Calculated properties

Q: What does DFT-r2SCAN give for double perovskite Ba2MgWO6 (remark: without LO-TO splitting)?
A: The highest phonon wavenumber at q = 0 (without LO–TO splitting) is 811 cm^-1.
Experimentally, it has a highest zone-centre phonon of 812 cm⁻¹ (powder, Raman).

Q: What does DFT-r2SCAN give for tetragonal CuAlOTe (space group P4/nmm, tetragonal) (remark: has imaginary modes; without LO-TO splitting)?
A: The highest phonon wavenumber at q = 0 (without LO–TO splitting) is 610 cm^-1.

Task: estimate the PET-OMAD-S (machine-learned potential) result for cubic Ti3Ru (space group Pm-3n, cubic) (remark: without LO-TO splitting).
Answer: highest phonon wavenumber at q = 0 (without LO–TO splitting) 300 cm^-1

Q: What does DFT-r2SCAN give for rhombohedral Ge4C (space group R3m, rhombohedral) (remark: without LO-TO splitting)?
A: The highest phonon wavenumber at q = 0 (without LO–TO splitting) is 634 cm^-1.

Task: estimate the PET-OMAD-S (machine-learned potential) result for α-CaH2 (remark: without LO-TO splitting).
Answer: highest phonon wavenumber at q = 0 (without LO–TO splitting) 1130 cm^-1

Task: estimate the DFT-r2SCAN result for RbY(SeO3)2 (space group Pnma) (remark: without LO-TO splitting).
Answer: highest phonon wavenumber at q = 0 (without LO–TO splitting) 864 cm^-1

Q: What does DFT-r2SCAN give for Sr3Pt2O6 (space group C2/c) (remark: without LO-TO splitting)?
A: The highest phonon wavenumber at q = 0 (without LO–TO splitting) is 617 cm^-1.

Task: estimate the DFT-PBEsol result for ScInGa2N4 (space group P3m1) (at 1.5 GPa) (remark: without LO-TO splitting).
Answer: highest phonon wavenumber at q = 0 (without LO–TO splitting) 685 cm^-1

Q: What does DFT-HSE06 give for trigonal PdTe2 (space group P-3m1, trigonal) (-1.5% uniaxial strain along [0001]) (remark: without LO-TO splitting)?
A: The highest phonon wavenumber at q = 0 (without LO–TO splitting) is 187 cm^-1.

Task: estimate the r²SCAN+rVV10 result for hexagonal NpCl3 (space group P63/m, hexagonal) (remark: without LO-TO splitting).
Answer: highest phonon wavenumber at q = 0 (without LO–TO splitting) 264 cm^-1

Q: What does SevenNet-0 (machine-learned potential) give for tetragonal Y5Ti3N8 (space group I4/mmm, tetragonal) (C2/m order with 58% unlike pairs) (remark: without LO-TO splitting)?
A: The highest phonon wavenumber at q = 0 (without LO–TO splitting) is 589 cm^-1.

Q: What does SOGGA give for Al5P3O3 (space group Pmm2) (remark: without LO-TO splitting)?
A: The highest phonon wavenumber at q = 0 (without LO–TO splitting) is 1059 cm^-1.

Q: What does SevenNet-l3i5 (machine-learned potential) give for Co4Ni3Pt (space group P2/m) (remark: without LO-TO splitting)?
A: The highest phonon wavenumber at q = 0 (without LO–TO splitting) is 331 cm^-1.

Q: What does DFT-PBEsol give for rhombohedral BaIrNiCu (space group R3m, rhombohedral) (+0.8% biaxial strain in the (0001) plane) (remark: without LO-TO splitting)?
A: The highest phonon wavenumber at q = 0 (without LO–TO splitting) is 235 cm^-1.

Task: estimate the DFT-PBEsol result for tetragonal Be2ZnHgS4 (space group P-42m, tetragonal) (+0.5% biaxial strain in the (001) plane) (remark: without LO-TO splitting).
Answer: highest phonon wavenumber at q = 0 (without LO–TO splitting) 534 cm^-1

Q: What does DFT-r2SCAN give for BaEu2ZnO5 (space group Pnma) (remark: without LO-TO splitting)?
A: The highest phonon wavenumber at q = 0 (without LO–TO splitting) is 564 cm^-1.

Task: estimate the DFT-r2SCAN result for tetragonal SrSn2Bi (space group P4/mmm, tetragonal) (remark: without LO-TO splitting).
Answer: highest phonon wavenumber at q = 0 (without LO–TO splitting) 137 cm^-1

Task: estimate the PET-MAD-S 1.6 (machine-learned potential) result for rhombohedral ordered Mg0.75Zn0.25S (space group R-3m, rhombohedral) (remark: without LO-TO splitting).
Answer: highest phonon wavenumber at q = 0 (without LO–TO splitting) 400 cm^-1

Task: estimate the DFT-r2SCAN result for orthorhombic Pb2(CO3)F2 (space group Pbcn, orthorhombic) (remark: without LO-TO splitting).
Answer: highest phonon wavenumber at q = 0 (without LO–TO splitting) 1448 cm^-1

Q: What does DFT-PBEsol give for AgAlSe2 (space group P-4m2) (-1.5% biaxial strain in the (001) plane) (remark: without LO-TO splitting)?
A: The highest phonon wavenumber at q = 0 (without LO–TO splitting) is 397 cm^-1.

Task: estimate the DFT-r2SCAN result for tetragonal Rh8PdPt (space group P4/m, tetragonal) (remark: without LO-TO splitting).
Answer: highest phonon wavenumber at q = 0 (without LO–TO splitting) 231 cm^-1

Task: estimate the MACE-MPA-0 (machine-learned potential) result for PbGe2Si5 (space group Pmm2) (remark: without LO-TO splitting).
Answer: highest phonon wavenumber at q = 0 (without LO–TO splitting) 397 cm^-1

Task: estimate the DFT-r2SCAN result for orthorhombic ordered ZnS0.25Se0.75 (space group Pmmm, orthorhombic) (remark: without LO-TO splitting).
Answer: highest phonon wavenumber at q = 0 (without LO–TO splitting) 223 cm^-1

Q: What does DFT-PBEsol give for monoclinic PbGe2F6 (space group C2/m, monoclinic) (remark: without LO-TO splitting)?
A: The highest phonon wavenumber at q = 0 (without LO–TO splitting) is 517 cm^-1.

Q: What does r²SCAN+rVV10 give for trigonal InGeS3 (space group P-31m, trigonal) (remark: without LO-TO splitting)?
A: The highest phonon wavenumber at q = 0 (without LO–TO splitting) is 391 cm^-1.

Task: estimate the SevenNet-0+D3(BJ) (machine-learned potential) result for trigonal Be3PbS3Se (space group P3m1, trigonal) (remark: without LO-TO splitting).
Answer: highest phonon wavenumber at q = 0 (without LO–TO splitting) 676 cm^-1

Q: What does DFT-r2SCAN give for BeZnSeTe (space group Pmm2) (-3% biaxial strain in the (010) plane) (remark: without LO-TO splitting)?
A: The highest phonon wavenumber at q = 0 (without LO–TO splitting) is 500 cm^-1.

Q: What does PET-OMat-S (machine-learned potential) give for chalcopyrite AuInS2 (remark: without LO-TO splitting)?
A: The highest phonon wavenumber at q = 0 (without LO–TO splitting) is 290 cm^-1.

Task: estimate the PET-MAD-S 1.6 (machine-learned potential) result for orthorhombic Ge7C (space group Amm2, orthorhombic) (-0.8% biaxial strain in the (001) plane) (remark: without LO-TO splitting).
Answer: highest phonon wavenumber at q = 0 (without LO–TO splitting) 549 cm^-1

Task: estimate the rVV10 result for trigonal Hf2SnSe6 (space group P-3m1, trigonal) (+1% biaxial strain in the (0001) plane) (remark: without LO-TO splitting).
Answer: highest phonon wavenumber at q = 0 (without LO–TO splitting) 240 cm^-1

Q: What does DFT-HSE06 give for tetragonal HfTiInAl (space group P4mm, tetragonal) (remark: without LO-TO splitting)?
A: The highest phonon wavenumber at q = 0 (without LO–TO splitting) is 309 cm^-1.

Task: estimate the DFT-r2SCAN result for trigonal Er2O2Se (space group P-3m1, trigonal) (remark: without LO-TO splitting).
Answer: highest phonon wavenumber at q = 0 (without LO–TO splitting) 484 cm^-1